[r²SCAN] Mn3CrS6 (space group R-3), (0001) surface, ending in 3 S over Mn and, on the other side, ending in Cr over 3 S: mean specific surface energy = 0.65 J/m2, mean surface stress (fxx + fyy)/2 (tension positive) = 0.4 N/m
[r²SCAN] Nb₆RhSb (space group Pm3̄, cubic): N(EF) = 1.30 per eV per atom
[r²SCAN] Ti2RhAu (space group P4/mmm): titanium electric field gradient (Vzz) = 0.48 ×10²¹ V/m², EFG asymmetry parameter η at the Ti site = 0.23, magnitude of the Ti quadrupole coupling constant = 2.84 MHz, highest nuclear quadrupole resonance frequency of titanium = 0.606 MHz, rhodium electric field gradient (Vzz) = -0.94 ×10²¹ V/m², EFG asymmetry parameter η at the Rh site = 0.00
[r2SCAN+U] Na₄Sc₃MoO₈ (space group R3̄m, rhombohedral): largest sphere-integrated spin magnetic moment = 1.76 μB
[r²SCAN] KGd(CO₃)₂ (space group Pmc2₁, orthorhombic), (001) surface: surface energy per unit area = 0.50 J/m2
[GFN1-xTB (tight binding)] In2AlGaP3As (space group Cm), -0.5% biaxial strain in the (010) plane: ΔE vs. the undeformed cell = 0.417 meV per atom, average in-plane stress (tensile positive) = -0.572 GPa
[HSE] Sc₆NbO₁₂ (space group R3̄, rhombohedral): calculated single-spin-channel band gap = 5.30 eV
[r²SCAN] MgTi₃Pd₁₂ (space group P4/mmm, tetragonal): Ti 3d partial density of states at the Fermi level per eV per Ti atom = 0.49, Pd 4d partial density of states at the Fermi level per eV per Pd atom = 0.33
[r²SCAN] BiCuO₂ (space group Immm, orthorhombic): rate of change of the band gap with pressure = -21.1 meV/GPa, calculated band gap volume deformation potential = 1.56 eV, calculated hydrostatic deformation potential of the lowest direct gap (dE/d ln V) = 1.53 eV, incompressibility K = 73.8 GPa
[SG4] TiV₂Cr (space group Immm, orthorhombic): calculated band-gap energy = 0.00 eV
[r²SCAN] Cu₂Ag₅ (space group I4/mmm, tetragonal): real relative permittivity (n² − k²) at 633 nm = -15, Im(ε) at 633 nm = 2.9
[HSE] BeHg3Te2S2 (space group Cmm2): calculated band-gap energy = 0.77 eV
[r²SCAN] La₅Ga₂Bi (space group I4/mcm, tetragonal): second-order elastic constant C11 = 80.8 GPa, second-order elastic constant C12 = 16.0 GPa, second-order elastic constant C13 = 30.6 GPa, second-order elastic constant C33 = 58.4 GPa, second-order elastic constant C44 = 25.2 GPa, second-order elastic constant C66 = 17.0 GPa
[r²SCAN] palladium selenate (space group C2/c, monoclinic): optical dielectric constant = 4.09, phonon contribution to the static permittivity = 1.63, optical index n = 2.02, birefringence magnitude = 0.269, R (below Eg) = 0.115, electronic polarisability = 11.2 Å³ per formula unit
[r²SCAN] platinum(II) sulfate (space group P4₂/m, tetragonal): in-plane electron effective mass m*ab = 8.6 m₀, me*[001] = 4.9 m₀
[r²SCAN] FeNi₃ (space group R3̄m, rhombohedral): volume per atom = 10.8 A^3/atom [measured: FeNi3 (Pm-3m): volume 11.14 Å³/atom (diffraction)]
[HSE] ScGe2 (space group Cmcm), As substituting for Ge (next to 2 Ge and 6 Sc), 1 in 36 (remark: doubtful): density of electronic states g(E) within roughly 0.4 eV on either side of the Fermi level = 0.290 states/eV per atom
[r2SCAN+D3(BJ)] MoSeTe (space group Pnnm, orthorhombic), 2D sheet, 3 layers: cleaving energy = 0.47 J/m2
[GGA-PBEsol] Ti₂TaNbNi₂Ge₁₀ (space group I4/mmm, tetragonal): volume per atom = 15.5 A^3/atom
[rMS-RPBEl] Cs₂SeF₂Br₂Cl₂ (space group Fmmm, orthorhombic): harmonic mean of the directional hole effective masses = 3.103 m₀
[r2SCAN+rVV10] Sc₃HfO (space group P4/mmm, tetragonal): volume per atom = 18.5 A^3/atom
[r²SCAN] HfTi2C2 (space group R-3m): shear modulus = 50.1 GPa, Young's modulus = 136 GPa, Poisson ratio = 0.36, mass density = 7.53 g/cm³, incompressibility K = 160 GPa, universal anisotropic index = 100
[HSE06+D3] CdSbAs (space group I212121): heat of formation = -0.04 eV atom⁻¹
[r2SCAN + spin-orbit coupling] rubidium hexafluoroscandate (space group Fm3̄m, cubic), holes (remark: The holes are so heavy that they may hop rather than move in bands, which the calculation assumes): Seebeck coefficient (1e+18 cm⁻³ doping, 300 K) = 867 μV/K, Seebeck coefficient (1e+19 cm⁻³ doping, 300 K) = 669 μV/K, Seebeck coefficient (1e+20 cm⁻³ doping, 300 K) = 470 μV/K, Seebeck coefficient (1e+21 cm⁻³ doping, 300 K) = 272 μV/K
[r2SCAN+rVV10] C₁₄H₁₂O₈SZn (space group P2/c, monoclinic): electron DOS effective mass = 8.0 m₀, effective DOS Nc (T = 300 K) = 5.7e+20 cm⁻³, energy separation between the two lowest conduction bands = 0.00 eV, hole mass = 6.0 m₀, m*_DOS,h = 9.4 m₀, effective density of states in the valence band at 300 K = 7.3e+20 cm⁻³
[GGA-PBEsol] CdHg₃Te₄ (space group R3m, rhombohedral), at 1 GPa (remark: without LO-TO splitting): highest-frequency Γ mode without LO–TO splitting = 153 1/cm
[r²SCAN] MgO (space group Fm-3m), F on O's site next to N on O's site: minimum computed energy of the pair at 4.21 Å relative to the pair at its shortest separation (total charge 0) = 0.13 eV
[r2SCAN + spin-orbit coupling] CsNaMg₂Sb₂ (space group P4mm, tetragonal): SOC-induced valence-band spin splitting = 0.00 meV, CB spin splitting = 0.00 meV, SOC-induced spin-splitting parameter α (conduction band) = 0.11 eV Å
[r²SCAN] ScRhPtGa (space group I-4m2): scandium electric field gradient (Vzz) = -0.98 ×10²¹ V/m², EFG asymmetry parameter η at the Sc site = 0.00, magnitude of the Sc quadrupole coupling constant = 5.19 MHz, highest nuclear quadrupole resonance frequency of scandium = 1.11 MHz, rhodium electric field gradient (Vzz) = 3.57 ×10²¹ V/m², EFG asymmetry parameter η at the Rh site = 0.00
[r2SCAN with HSE06 band edges] Zn₅Se₄S (space group R3m, rhombohedral), vacancy on the zinc sublattice, site 3a at 0 0 0.2, in the growth that favours it most (remark: further charges may be stable): defect formation energy E^f for a mid-gap Fermi level = 0.95 eV
[PBEsol+SOC] LaFe₂Si (space group R3̄m, rhombohedral): density of electronic states g(E) within roughly 0.2 eV on either side of the Fermi level = 0.713 states/eV per atom, maximum site-projected spin moment = 1.522 μB, magnitude of the largest atomic orbital magnetic moment = 0.027 μB
[r2SCAN+rVV10] Ag₂HgSnTe₃S (space group Cm, monoclinic): energy above hull (E_hull) = 46 meV per atom, cohesive energy = 2.81 eV atom⁻¹, mass density = 6.44 g/cm³, formation energy per atom including spin-orbit coupling = -0.167 eV atom⁻¹